DFT results

InPt4Zr in Cmcm | r2SCAN meta-GGA | energy above the convex hull 58 meV per atom | cohesion energy 6.03 eV per atom | DOS at the Fermi level 0.29 per eV per atom | bare electronic specific heat coefficient γ 4.08 mJ/(mol K²) | theoretical density 15.39 g/cm^3 | ΔEf with SOC -0.863 eV per atom
O6PaRb6 in R-3 | r2SCAN meta-GGA | energy above the convex hull 18 meV per atom | cohesion energy 4.17 eV per atom | DOS at the Fermi level 0.76 per eV per atom | bare electronic specific heat coefficient γ 23.3 mJ/(mol K²) | theoretical density 4.85 g/cm^3 | ΔEf with SOC -2.048 eV per atom
CuFrLuS3 in Cmcm | r2SCAN+rVV10 | energy above the convex hull 16 meV per atom | DOS at the Fermi level 0.51 per eV per atom | bare electronic specific heat coefficient γ 7.26 mJ/(mol K²) | theoretical density 6.00 g/cm^3 | ΔEf with SOC -1.467 eV per atom
HfZr2IrAg2Al3 in Amm2 | r2SCAN meta-GGA | energy above the convex hull 75 meV per atom | cohesion energy 5.12 eV per atom | DOS at the Fermi level 0.64 per eV per atom | bare electronic specific heat coefficient γ 13.59 mJ/(mol K²) | theoretical density 8.64 g/cm^3 | ΔEf with SOC -0.525 eV per atom
ZrAu9 in C2/m | r2SCAN meta-GGA | energy above the convex hull 23 meV per atom | cohesion energy 3.86 eV per atom | DOS at the Fermi level 0.35 per eV per atom | bare electronic specific heat coefficient γ 8.2 mJ/(mol K²) | theoretical density 17.34 g/cm^3 | ΔEf with SOC -0.218 eV per atom
GaTiZnZr in I-4m2 | r2SCAN meta-GGA | energy above the convex hull 80 meV per atom | cohesion energy 4.09 eV per atom | DOS at the Fermi level 0.56 per eV per atom | bare electronic specific heat coefficient γ 5.24 mJ/(mol K²) | theoretical density 6.69 g/cm^3
Cr4TaV in F-43m | r2SCAN meta-GGA | energy above the convex hull 205 meV per atom | cohesion energy 4.28 eV per atom | DOS at the Fermi level 1.02 per eV per atom | bare electronic specific heat coefficient γ 14.34 mJ/(mol K²) | theoretical density 9.36 g/cm^3 | ΔEf with SOC 0.151 eV per atom
CaCuSrZn in R3m | r2SCAN+rVV10 | energy above the convex hull 22 meV per atom | cohesion energy 2.62 eV per atom | DOS at the Fermi level 0.63 per eV per atom | bare electronic specific heat coefficient γ 5.96 mJ/(mol K²) | theoretical density 3.59 g/cm^3
Ni4Cu2Zn3 in C2/m | r2SCAN meta-GGA | energy above the convex hull 64 meV per atom | cohesion energy 3.53 eV per atom | DOS at the Fermi level 0.63 per eV per atom | bare electronic specific heat coefficient γ 13.41 mJ/(mol K²) | theoretical density 9.00 g/cm^3
Mg2Pd9Ag in P4/mmm | r2SCAN meta-GGA | energy above the convex hull 13 meV per atom | cohesion energy 3.92 eV per atom | DOS at the Fermi level 0.90 per eV per atom | bare electronic specific heat coefficient γ 25.4 mJ/(mol K²) | theoretical density 10.11 g/cm^3
Hf2IrSi2 in Immm | r2SCAN meta-GGA | energy above the convex hull 45 meV per atom | cohesion energy 6.83 eV per atom | DOS at the Fermi level 0.52 per eV per atom | bare electronic specific heat coefficient γ 6.10 mJ/(mol K²) | theoretical density 12.39 g/cm^3 | ΔEf with SOC -0.996 eV per atom
Y3IrAu2 in P4/mmm | r2SCAN meta-GGA | energy above the convex hull 27 meV per atom | cohesion energy 5.29 eV per atom | DOS at the Fermi level 0.58 per eV per atom | bare electronic specific heat coefficient γ 8.16 mJ/(mol K²) | theoretical density 10.74 g/cm^3 | ΔEf with SOC -0.912 eV per atom
CoNi3Se6 in R3 | r2SCAN meta-GGA | energy above the convex hull 64 meV per atom | cohesion energy 3.68 eV per atom | DOS at the Fermi level 0.50 per eV per atom | bare electronic specific heat coefficient γ 11.9 mJ/(mol K²) | theoretical density 6.83 g/cm^3
Mn5FeCo6 in Cmmm | r2SCAN meta-GGA | energy above the convex hull 60 meV per atom | cohesion energy 4.24 eV per atom | DOS at the Fermi level 0.71 per eV per atom | bare electronic specific heat coefficient γ 20.2 mJ/(mol K²) | theoretical density 8.26 g/cm^3
Mn2Pt3Cu3 in Pmmm | r2SCAN meta-GGA | energy above the convex hull 53 meV per atom | cohesion energy 4.80 eV per atom | DOS at the Fermi level 0.26 per eV per atom | bare electronic specific heat coefficient γ 4.80 mJ/(mol K²) | theoretical density 13.39 g/cm^3 | ΔEf with SOC -0.390 eV per atom
Ba4Pd2Ag in Cm | r2SCAN meta-GGA | energy above the convex hull 23 meV per atom | cohesion energy 3.16 eV per atom | DOS at the Fermi level 0.49 per eV per atom | bare electronic specific heat coefficient γ 8.12 mJ/(mol K²) | theoretical density 5.52 g/cm^3
GePd6Sb2 in P-62m | r2SCAN meta-GGA | energy above the convex hull 8 meV per atom | cohesion energy 4.19 eV per atom | DOS at the Fermi level 0.48 per eV per atom | bare electronic specific heat coefficient γ 10.08 mJ/(mol K²) | theoretical density 10.52 g/cm^3 | ΔEf with SOC -0.457 eV per atom
Ca2Ni2Ga3 in C2/m | r2SCAN meta-GGA | energy above the convex hull 33 meV per atom | cohesion energy 3.64 eV per atom | DOS at the Fermi level 0.37 per eV per atom | bare electronic specific heat coefficient γ 6.09 mJ/(mol K²) | theoretical density 5.30 g/cm^3
IPtTe2 in C2/m | r2SCAN+rVV10 | energy above the convex hull 7 meV per atom | cohesion energy 3.50 eV per atom | DOS at the Fermi level 0.43 per eV per atom | bare electronic specific heat coefficient γ 4.04 mJ/(mol K²) | theoretical density 8.61 g/cm^3 | ΔEf with SOC -0.341 eV per atom
MgAg4Zn3 in Pmm2 | r2SCAN meta-GGA | energy above the convex hull 53 meV per atom | cohesion energy 2.24 eV per atom | DOS at the Fermi level 0.26 per eV per atom | bare electronic specific heat coefficient γ 4.80 mJ/(mol K²) | theoretical density 8.33 g/cm^3
BaRh3Zn2 in P6/mmm | r2SCAN meta-GGA | energy above the convex hull 34 meV per atom | cohesion energy 3.90 eV per atom | DOS at the Fermi level 0.72 per eV per atom | bare electronic specific heat coefficient γ 10.20 mJ/(mol K²) | theoretical density 8.84 g/cm^3
Ga3IrSr3 in C2/m | r2SCAN meta-GGA | energy above the convex hull 40 meV per atom | cohesion energy 3.51 eV per atom | DOS at the Fermi level 0.78 per eV per atom | bare electronic specific heat coefficient γ 12.95 mJ/(mol K²) | theoretical density 5.81 g/cm^3 | ΔEf with SOC -0.505 eV per atom
Ge3IrLa in I4mm | r2SCAN meta-GGA | energy above the convex hull 0.0 meV per atom | cohesion energy 5.31 eV per atom | DOS at the Fermi level 0.28 per eV per atom | bare electronic specific heat coefficient γ 3.30 mJ/(mol K²) | theoretical density 9.12 g/cm^3 | ΔEf with SOC -0.769 eV per atom; vs measured: Sommerfeld coefficient = 4 mJ/(mol K²) (below 8 K, from the heat capacity, on a polycrystal)
LaNb8O14 in Pbam | r2SCAN meta-GGA | energy above the convex hull 14 meV per atom | cohesion energy 6.92 eV per atom | DOS at the Fermi level 0.16 per eV per atom | bare electronic specific heat coefficient γ 8.7 mJ/(mol K²) | theoretical density 6.51 g/cm^3
Nb3RuZr2 in P63/mmc | r2SCAN meta-GGA | energy above the convex hull 26 meV per atom | cohesion energy 6.38 eV per atom | DOS at the Fermi level 0.60 per eV per atom | bare electronic specific heat coefficient γ 8.46 mJ/(mol K²) | theoretical density 8.07 g/cm^3
Cu6P3Sr2 in P-62m | r2SCAN meta-GGA | energy above the convex hull 52 meV per atom | cohesion energy 3.89 eV per atom | DOS at the Fermi level 0.19 per eV per atom | bare electronic specific heat coefficient γ 5.1 mJ/(mol K²) | theoretical density 5.55 g/cm^3
Al4GaPd3Sr2 in P-4m2 | r2SCAN meta-GGA | energy above the convex hull 68 meV per atom | cohesion energy 3.98 eV per atom | DOS at the Fermi level 0.57 per eV per atom | bare electronic specific heat coefficient γ 13.6 mJ/(mol K²) | theoretical density 5.50 g/cm^3
BaSn6Bi2 in C2/m | r2SCAN+rVV10 | energy above the convex hull 71 meV per atom | cohesion energy 3.33 eV per atom | DOS at the Fermi level 0.29 per eV per atom | bare electronic specific heat coefficient γ 6.21 mJ/(mol K²) | theoretical density 7.44 g/cm^3 | ΔEf with SOC -0.198 eV per atom
MnNiPd2 in P4/mmm | r2SCAN meta-GGA | energy above the convex hull 65 meV per atom | cohesion energy 4.30 eV per atom | DOS at the Fermi level 0.62 per eV per atom | bare electronic specific heat coefficient γ 5.84 mJ/(mol K²) | theoretical density 9.88 g/cm^3
Al3MnTi2 in P63/mmc | r2SCAN meta-GGA | energy above the convex hull 29 meV per atom | cohesion energy 4.28 eV per atom | DOS at the Fermi level 0.42 per eV per atom | bare electronic specific heat coefficient γ 5.88 mJ/(mol K²) | theoretical density 4.11 g/cm^3
Fe2IrSi in Immm | r2SCAN meta-GGA | energy above the convex hull 94 meV per atom | cohesion energy 5.59 eV per atom | DOS at the Fermi level 0.41 per eV per atom | bare electronic specific heat coefficient γ 3.88 mJ/(mol K²) | theoretical density 11.16 g/cm^3 | ΔEf with SOC -0.296 eV per atom
GaMg3Sr4 in P4/mmm | r2SCAN meta-GGA | energy above the convex hull 56 meV per atom | cohesion energy 2.03 eV per atom | DOS at the Fermi level 0.75 per eV per atom | bare electronic specific heat coefficient γ 14.16 mJ/(mol K²) | theoretical density 2.95 g/cm^3